DFT results

[GFN1-xTB (tight binding)] Ge3C in #115: stiffness matrix element C44 = 50.25 GPa, Poisson's ratio (Voigt–Reuss–Hill average) = 0.290, Vickers hardness (empirical model) = 7.048 GPa, longitudinal sound velocity vl (polycrystalline) = 5.498 km s⁻¹, transverse elastic wave velocity in the polycrystal = 2.990 km s⁻¹, Debye temperature derived from elastic moduli = 377.0 K
[HSE06] NaReN2 in P-6m2: calculated band gap Eg = 0.69 eV
[r2SCAN] FeRhIr4 in Cmmm: average volume per atom = 13.8 A^3/atom
[LDA] SiO2 in P3121: ε(0) = 4.7; vs measured: static permittivity = 4.5 (hexagonal, at 1 MHz)
[strained cells' stresses (r2SCAN)] Li4MgSeS2 in #166, temperature: 300, bands: hse06, carriers: holes, doping: 19: longitudinal elastic constant supplied to AMSET = 90 GPa
[HSE06] NaBa2O in #67: average volume per atom = 45.2 A^3/atom
[PBE0] NaLuHgF6 in #147: average volume per atom = 12.3 A^3/atom
[r2SCAN+rVV10] U2CoBiSb3 in P-4m2: crystal density = 10.43 g cm⁻³, signed distance to the hull of all other phases (positive above) = 6 meV per atom, E_coh per atom = 4.43 eV/atom, DOS at EF = 0.71 per eV per atom
[r2SCAN] Mn2NiCu2 in #12: shear modulus of elasticity = 67 GPa, Young's modulus of elasticity = 173 GPa
[DD-r2SCANH with spin-orbit coupling] Sr3O2(O2) in #12: DD-r2SCANH minimum direct gap minus fundamental gap = 0.05 eV
[r2SCAN] Mn8Al9Si7 in #99 (remark: the magnetic order is undecided): maximum local magnetic moment = 1.25 μ_B, saturation magnetization = 0.04 T, absolute spin polarisation at the Fermi level = 61 %, FM stabilisation energy against the most favourable competing order = 0.0 meV per magnetic atom
[r2SCAN] Na2Ir3PdB4 in #5: formation energy per atom = -0.37 eV/atom
[r2SCAN] BeIn2Se4 in #121: formation energy per atom = -0.77 eV/atom
[PBE] B3 beryllium telluride: average volume per atom = 22.7 A^3/atom
[r2SCAN+U] RhBO3 in #167: calculated band gap Eg = 1.58 eV
[PBE+D3(BJ)] brucite (MgH2O2): average volume per atom = 8.0 A^3/atom; vs measured: volume = 8.20 Å³/atom (diffraction)
[MACE-MPA-0 (machine-learned potential)] magnesium metaniobate in #65: lowest q = 0 optical phonon frequency ν_opt (minus sign if imaginary) = -122.8 cm-1
[r2SCAN] MgPt in P4/mmm: formation energy per atom = -0.92 eV/atom; vs measured: MgPt (P213): formation enthalpy = -157 kJ/mol (at 298 K, by solution calorimetry)
[r2SCAN+rVV10] Li2SiTe3 in #36: total magnetic moment per atom = 0.00 μ_B/atom
[the learned potential PET-MAD, at its own relaxed structure and not DFT's] Na2Pd4O9 in #8: volume after relaxation with a machine learning potential = 13.55 A^3/atom, MLIP formation energy (MLIP-relaxed structures) = -0.750 eV/atom, ML-potential decomposition energy (negative if stable, all structures relaxed with the same potential) = 59 meV per atom
[HSE06] lead bismuth oxyiodide in #123: calculated smallest valence-to-conduction band separation at the same k-point = 1.99 eV
[r2SCAN+rVV10] Cs2CdTe2 in Pbam: average volume per atom = 47.6 A^3/atom
[PBEsol] half-Heusler TaFeSb: thermal pressure coefficient at 300 K (PBEsol) = 3.60 MPa/K, magnitude of the average linear CTE at 300 K from PBEsol = 6.3 ppm/K
[HSE06] tetragonal lead(II) titanate, under an applied pressure of 4 GPa: calculated direct gap Eg,dir = 3.057 eV
[r2SCAN+rVV10] silver thioaluminate in #156: conduction-band density of states effective mass = 0.54 m0, minimum directional electron effective mass = 0.34 m0, heaviest principal electron mass = 0.35 m0, interband spacing to the next-higher band at the electron band edge = 3.03 eV, density of states effective mass of holes mdh = 3.58 m0, lowest hole effective mass in any crystal direction = 0.81 m0
[r2SCAN+rVV10] Zr2SbN in #194: formation energy per atom = -1.30 eV/atom
[r2SCAN+D4] Cd(OH)2 in Pna21: formation energy per atom = -1.16 eV/atom; vs measured: Cd(OH)2 (P-3m1): formation enthalpy = -560.7 kJ/mol, or -1.162 eV/atom (298 K, precipitate)
[PBEsol+DMFT at 600 K, paramagnetic] K2NiSe2 in #72, double counting: following, kelvin: 600: DMFT gap in the paramagnetic phase = 0.0 eV, effective mass enhancement from dynamical mean-field theory = 1.7, γ_DMFT per f.u. = 32.5 mJ/(mol K²), largest long-time local moment (z component, paramagnetic DMFT) = 0.6 μ_B, largest equal-time local moment ⟨m_z²⟩^(1/2) from dynamical mean-field theory (DMFT) = 1.13 μ_B
[PBEsol] rock-salt calcium monosulfide: ε(0) = 11.6; vs measured: static permittivity = 9.3
[Boltzmann equation in PET-MAD, on a structure that the potential relaxed and DFT didn't] Zn2TiSiN4 in #82, temperature: 300: mean phonon thermal conductivity κph at 300 K from the Peierls-Boltzmann equation with a learned interatomic potential = 34.94 W m⁻¹ K⁻¹, largest eigenvalue of the κl tensor at 300 K (MLIP + BTE) = 35.92 W m⁻¹ K⁻¹, phonon thermal conductivity κph in the direction where it is lowest, from the Boltzmann equation with an ML potential at 300 K = 34.45 W m⁻¹ K⁻¹, κph anisotropy ratio (max/min, 300 K, MLFF + BTE) = 1.04, average isotopically pure lattice thermal conductivity at 300 K (BTE, machine-learning potential) = 36.90 W m⁻¹ K⁻¹, avg. phonon linewidth/frequency (300 K, BTE, ML potential) = 0.7 %
[PET-OMat-S (machine-learned potential)] gamma-elemental iron (remark: not the ground state): shear modulus (VRH average) = 99.41 GPa, Young's modulus E in the Hill approximation = 227.2 GPa, stiffness matrix element C11 = 165.6 GPa, stiffness matrix element C12 = 76.27 GPa, stiffness matrix element C44 = 168.4 GPa, Poisson's ratio (Voigt–Reuss–Hill average) = 0.143; vs measured: Young's modulus = 120 GPa (austenite (fcc), 1185 K, dynamic technique), C11 = 154 GPa (γ (fcc), single crystal, 1428 K, adiabatic, approximate), C12 = 122 GPa (fcc, 1428 K), C44 = 77 GPa (fcc, 1428 K); Fe (α, Im-3m): shear modulus = 82 GPa (293 K), Poisson's ratio = 0.28 (293 K)
[PET-OMat-S (machine-learned potential)] BeZnS2 in #115, -0.5% [100] uniaxial strain: average volume per atom = 17.1 A^3/atom